DFT results

1. orthorhombic Ni5Mn in Amm2, No. 38: DFT-r2SCAN E_above_hull 87 meV per atom, cohesive energy per atom 4.46 eV per atom, N(E_F) 0.89 per eV per atom, γ_bare 12.54 mJ/(mol K²), density ρ 8.74 g/cm^3
2. amorphous Hf48Sr22Al20Ba10 oxide: r²SCAN+rVV10 (remark: a learned potential made the glass) vibrational entropy (300 K) 2.63 k_B per atom, zero-point energy (ZPE) 65.6 meV per atom
3. Y2MgRu2 in C2/c: DFT-r2SCAN E_above_hull 54 meV per atom, cohesive energy per atom 4.74 eV per atom, N(E_F) 0.66 per eV per atom, γ_bare 7.80 mJ/(mol K²), density ρ 6.31 g/cm^3
4. monoclinic SnSc2Te4 in C2/m, No. 12: r²SCAN+rVV10 Cv (T = 50 K) 85.4 J/(mol K), Cv (T = 100 K) 136.5 J/(mol K), Cv (T = 200 K) 163.1 J/(mol K), Cv (T = 298 K) 169.4 J/(mol K), Cv (T = 600 K) 172.9 J/(mol K), Cv (T = 1000 K) 174.3 J/(mol K)
5. monoclinic MgBiBaF7 in P21/c, No. 14: DFT-r2SCAN Cv (T = 50 K) 57 J/(mol K), Cv (T = 100 K) 121 J/(mol K), Cv (T = 200 K) 192 J/(mol K), Cv (T = 298 K) 219 J/(mol K), Cv (T = 600 K) 241 J/(mol K), Cv (T = 1000 K) 246 J/(mol K)
6. rhombohedral CrB2 in R-3m, No. 166: PBEsol+DMFT electronic specific-heat coefficient γ 3.528 mJ/(mol K²) [measured: CrB2 (P6/mmm): Sommerfeld coefficient = 12.99 mJ/(mol K²) (at a low temperature, from the heat capacity, on a single crystal)]
7. monoclinic Rh4Ni5Mn in C2/m, No. 12: DFT-r2SCAN E_above_hull 58 meV per atom, cohesive energy per atom 4.86 eV per atom, N(E_F) 1.09 per eV per atom, γ_bare 25.7 mJ/(mol K²), density ρ 10.21 g/cm^3
8. orthorhombic Zr2ZnSrN4 in Cmcm, No. 63: DFT-r2SCAN Cv (T = 50 K) 27.2 J/(mol K), Cv (T = 100 K) 72.0 J/(mol K), Cv (T = 200 K) 130.4 J/(mol K), Cv (T = 298 K) 159.2 J/(mol K), Cv (T = 600 K) 187.2 J/(mol K), Cv (T = 1000 K) 195.2 J/(mol K)